Simulation summary

Task: estimate the PET-MAD-S 1.6 (machine-learned potential) result for La2Fe2CoPtB4 (space group #21) (+0.75% uniaxial strain parallel to [001]).
Answer: average volume per atom 14.2 Å³ per atom

Task: estimate the optB86b-vdW result for h-LuMnO3 (space group #185).
Answer: average volume per atom 11.9 Å³ per atom
Experiment gives it a volume of 12.04 Å³/atom (diffraction).

Task: estimate the SCAN0 result for Be3ZnTe4 (space group P-43m).
Answer: average volume per atom 23.6 Å³ per atom

Q: What does r2SCAN+rVV10 give for TaNb2SiC4 (space group #156)?
A: The average volume per atom is 13.1 Å³ per atom.

Task: estimate the EAM (force field) result for CoPt4Ni3 (space group I4/mmm) (at 3 GPa).
Answer: average volume per atom 12.5 Å³ per atom

Q: What does r2SCAN+rVV10 give for VS2 (space group #157)?
A: The average volume per atom is 17.7 Å³ per atom.

Task: estimate the LDA+U+SOC result for HgTe (space group #136).
Answer: average volume per atom 34.9 Å³ per atom
Experimentally, HgTe (F-43m) has a volume of 34.01 Å³/atom (diffraction).

Task: estimate the PET-OMat-S (machine-learned potential) result for Co6Pd5Ni (space group Immm) (remark: doubtful: it relaxed to a cell whose proportions differ from the given one's by over 8%).
Answer: average volume per atom 12.9 Å³ per atom

Q: What does r²SCAN give for Y8Rh3Pt2 (space group #65)?
A: The average volume per atom is 24.7 Å³ per atom.

Task: estimate the RPBE result for half-Heusler HfNiSn.
Answer: average volume per atom 19.6 Å³ per atom
In experiments on HfNiSn (F-43m), the volume is 18.77 Å³/atom (diffraction).

Task: estimate the r²SCAN result for Ga2GeO5 (space group #58).
Answer: average volume per atom 12.4 Å³ per atom

Q: What does r²SCAN give for Ca4AuN2 (space group #63)?
A: The average volume per atom is 20.2 Å³ per atom.

Task: estimate the r²SCAN result for ordered Ba0.2Sr0.8O (space group #12).
Answer: average volume per atom 18.0 Å³ per atom

Task: estimate the r²SCAN result for Sc2NiGa2 (space group Amm2).
Answer: average volume per atom 17.1 Å³ per atom

Task: estimate the r2SCAN+rVV10 result for Pb5SeS4 (space group I4/mmm).
Answer: average volume per atom 26.8 Å³ per atom

Q: What does PBEsol give for Ti2PtPdGa2 (space group P-6m2)?
A: The average volume per atom is 14.9 Å³ per atom.

Task: estimate the mBEEF result for NbRuMo2 (space group #216).
Answer: average volume per atom 15.4 Å³ per atom

Task: estimate the r2SCAN+rVV10 result for Rb4TlO3 (space group Cc).
Answer: average volume per atom 25.0 Å³ per atom

Task: estimate the r²SCAN result for Mg2TiSiN4 (space group #31) (under biaxial strain of +1% in the (001) plane).
Answer: average volume per atom 11.6 Å³ per atom

Q: What does r2SCAN+rVV10 give for CaZnBi2 (space group #139)?
A: The average volume per atom is 27.1 Å³ per atom.

Q: What does vdW-DF3-opt2 give for orthorhombic CaBr2?
A: The average volume per atom is 31.8 Å³ per atom.
In experiments on it, the volume is 32.74 Å³/atom (diffraction).

Task: estimate the HSE06 result for Ni7SnAl4 (space group #164).
Answer: average volume per atom 12.2 Å³ per atom

Q: What does r2SCAN+rVV10 give for ordered K0.5Na0.5Cl (space group #166)?
A: The average volume per atom is 25.7 Å³ per atom.

Q: What does r2SCAN+rVV10 give for Ba2Mg2TiP4 (space group #132)?
A: The average volume per atom is 25.5 Å³ per atom.

Q: What does HSE06 give for PrPaC2 (space group #166)?
A: The average volume per atom is 17.8 Å³ per atom.

Task: estimate the MACE-MPA-0 (machine-learned potential) result for α-PbO2 (space group Pbcn).
Answer: average volume per atom 14.4 Å³ per atom
As measured, PbO2 (Pbcn) has a volume of 13.49 Å³/atom (diffraction).

Q: What does r²SCAN give for Na5UO2(HSO4)(SO4)3·H2O (space group P-1)?
A: The average volume per atom is 12.4 Å³ per atom.
When it is measured, the volume is 12.53 Å³/atom (293 K, diffraction).

Task: estimate the r2SCAN+rVV10 result for Cs3UPu2Se6 (space group #12).
Answer: average volume per atom 33.8 Å³ per atom

Q: What does r2SCAN+D3(BJ) give for C11H7AuIN (space group P-1)?
A: The average volume per atom is 12.7 Å³ per atom.
When it is measured, the volume is 13.35 Å³/atom (296 K, diffraction).

Task: estimate the PBEsol result for Zn2Sc3InO8 (space group #166).
Answer: average volume per atom 12.0 Å³ per atom

Q: What does HSE06 give for BaFeO4 (space group #62)?
A: The average volume per atom is 15.4 Å³ per atom.
Experimentally, it has a volume of 15.08 Å³/atom (diffraction).

Q: What does SOGGA give for AgPSe (space group #62)?
A: The average volume per atom is 21.6 Å³ per atom.